At the scattering in proportion to the density of states in r²SCAN level, Tl2SiCl6 (space group No. 225) (temperature: 600, doping: 21) shows a S (p-type, 10²¹ cm⁻³, 600 K, 1/τ ∝ DOS) of 47 μV/K.
At the GGA-PBEsol level, a (0001)-oriented surface of low quartz (silicon dioxide) (thickness t = 7.3 Å) shows a nearest-neighbor distance averaged over all atoms of 1.588 angstrom, a slab thickness between the outermost nuclei of 6.441 angstrom and a shortest nearest-neighbor distance of 1.524 angstrom.
At the GGA-PBE level, ScInN2 (space group P-4m2) shows an electron band mass of 0.28 m_e.
According to HSE, rock-salt CaTe (space group Fm-3m) (-1% biaxial strain in the (111) plane) has a calculated band-gap energy of 2.2 eV. When unstrained CaTe (Fm-3m) is measured, the optical gap is 4.1 eV.
According to r²SCAN, GaAlB2N4 (space group Cm) has a hole effective mass (harmonic mean over directions) of 0.673 m_e.
According to r²SCAN, Rb2Pd7As4 (space group R-3m) has a volumetric mass density of 7.30 g/cm³, a cohesive energy per atom of 3.63 eV/atom and a total DOS at the Fermi energy of 0.51 per eV per atom.
According to PET-OMAD-S (machine-learned potential), zinc-blende GaAs (space group F-43m) (+2.4% uniaxial strain along [110]) has a min. optical phonon freq. at Γ (imag. as negative) of 248.1 cm⁻¹.
According to r²SCAN, Cs2ZnF4 (space group No. 139) has a magnetization M of 0.0 μB per atom.
According to r²SCAN, Zr3Sn (space group No. 139) has a volumetric mass density of 7.28 g/cm³, a cohesive energy per atom of 5.47 eV/atom and a total DOS at the Fermi energy of 0.786 per eV per atom.
At the PBEsol+DMFT at 600 K with a fixed double counting, paramagnetic level, ThCo3Cu2 (space group No. 191) (double counting: fixed, kelvin: 600) shows a calculated paramagnetic-phase band gap from dynamical mean-field theory of 0.0 eV, a DMFT mass enhancement 1/Z of 2.2, a DMFT electronic specific heat coefficient per formula unit of 65.2 mJ/(mol K²), a largest dynamically screened local magnetic moment along a single axis in the paramagnetic phase (DMFT) of 0.6 μB and a largest instantaneous local magnetic moment along one axis from DMFT of 1.55 μB.
According to AM05, Sc3PtAu2 (space group P-3m1) has an average volume per atom of 18 Å3/atom.
According to r²SCAN, MnNbO4 (space group P21/c) has a ΔH_f of -2.5 eV/atom.
At the r²SCAN+rVV10 level, RbNdO2 (space group No. 227) (spin-paired calculation) (remark: 4f levels left out) shows a calculated min. direct gap of 3.17 eV.
At the r²SCAN+rVV10 level, Cs4RbAgBi2 (space group No. 166) shows a volumetric mass density of 5.14 g/cm³, a formation energy with respect to competing phases of 19 meV atom⁻¹ and a cohesive energy per atom of 1.99 eV/atom.
At the GGA-PBE level, LaCo2As2 (space group No. 129) shows a ΔH_f of -0.8 eV/atom.
According to HSE, Hf5Sn2Te4S8 (space group No. 12) has a calculated min. direct gap of 1.05 eV.
At the anisotropic Eliashberg theory in PBEsol level, Pd3AuH (space group Pm-3m) shows a superconducting critical temperature T_c (anisotropic Migdal–Eliashberg) of 0.0 K.
At the r²SCAN+rVV10 level, BaSc2S4 (space group No. 11) shows a volumetric mass density of 3.31 g/cm³ and a cohesive energy per atom of 5.60 eV/atom.
According to r²SCAN, MgZrRuIn (space group F-43m) has a magnetization M of 0.0 μB per atom.
According to r²SCAN+rVV10, IrSBr (space group No. 59) has a magnetization M of 0.0 μB per atom.
At the GGA-PBEsol level, TiRhAl2 (space group No. 156) shows a volumetric mass density of 5.601 g/cm³, a nearest-neighbor distance averaged over all atoms of 2.621 angstrom, a lattice constant a of 2.886 angstrom, a lattice parameter c of 8.416 angstrom and an average Rh-site bond length (12 nearest neighbors) of 2.733 angstrom.
At the GGA-PBEsol level, Heusler ScPd2Sn (space group Fm-3m) shows a lattice constant a of 6.496 angstrom, a volumetric mass density of 9.123 g/cm³ and a nearest-neighbor distance averaged over all atoms of 2.813 angstrom. When ScPd2Sn (Fm-3m) is measured, a = 6.502 Å (polycrystal, powder X-ray diffraction).
At the PET-OMat-S (machine-learned potential) level, rock-salt ZrC (space group Fm-3m) shows a ΔH_f of -0.9 eV/atom. Measurements on it find a formation enthalpy of -197 kJ/mol (fcc metal sublattice, 298 K).
At the r²SCAN+rVV10 level, La3In3SnTe7 (space group No. 146) shows an average volume per atom of 36 Å3/atom.